Hf3C2Sb (P6_3/mmc, No. 194) was studied in r²SCAN, where its lattice constant a equals 3.361 angstrom, its length of lattice vector c equals 19.14 angstrom, its volumetric mass density equals 12.08 g/cm3, its nearest-neighbor distance averaged over all atoms equals 2.393 angstrom, its distance from hafnium to the closest atom in its first coordination shell equals 2.248 angstrom and its longest Hf bond length in the first coordination shell equals 2.374 angstrom.
RbCrVCl6 (P-31c) (+0.5% biaxial strain in the (0001) plane) was studied in HSE, where its lattice constant a equals 6.349 angstrom, its length of lattice vector c equals 14.81 angstrom, its volumetric mass density equals 2.576 g/cm3, its nearest-neighbor distance averaged over all atoms equals 2.483 angstrom, its distance from chlorine to the closest atom in its first coordination shell equals 2.363 angstrom and its longest Cl bond length in the first coordination shell equals 2.494 angstrom.
Co2Pd2Ni5 (C2/m, No. 12) was studied in r²SCAN, where its lattice constant a equals 10.91 angstrom, its b-axis lattice constant equals 3.578 angstrom, its length of lattice vector c equals 5.657 angstrom, its volumetric mass density equals 9.892 g/cm3, its nearest-neighbor distance averaged over all atoms equals 2.468 angstrom and its lattice parameter β (conventional cell) equals 108.5 deg.
PbFeO(BO3) (Pnma, No. 62) was studied in revPBE+D3 (remark: D3 may have made this false), where its lattice constant a equals 6.627 angstrom, its b-axis lattice constant equals 5.956 angstrom and its length of lattice vector c equals 8.802 angstrom. Measurements on it find a = 6.984, b = 5.974, c = 8.345 Å (diffraction, on the paper's own axes).
Within GGA-PBEsol, Sn substituting for Al (next to 9 Al and 3 Cr) in Cr5Al8 (R3m) (1 in 16) is found to have a lattice constant a of 12.90 angstrom, a length of lattice vector c of 7.741 angstrom, an average of the 12 shortest interatomic distances from the doping site of 2.730 angstrom and a volume change per atom of 3.259 %.
Within r²SCAN, Ga2AlSb3 (P31m, No. 157) is found to have a lattice constant a of 7.506 angstrom and a length of lattice vector c of 7.142 angstrom.
Within LAK, Pb7Bi4Se13 (C2/m) is found to have a lattice constant a of 14.647 angstrom, a b-axis lattice constant of 4.358 angstrom, a length of lattice vector c of 24.593 angstrom and a unit-cell angle β of 96.94 deg. Experiment gives it a = 13.991, b = 4.262, c = 23.432 Å (300 K, on the paper's own axes).
Fe substituting for Sb (site 2 of 3) in hexagonal Sb2Te (P-3m1) (1 in 24) was studied in r2SCAN+rVV10, where its lattice constant a equals 4.270 angstrom, its length of lattice vector c equals 17.85 angstrom, its average of the 6 shortest interatomic distances from the doping site equals 2.866 angstrom and its volume change per atom equals -1.576 %.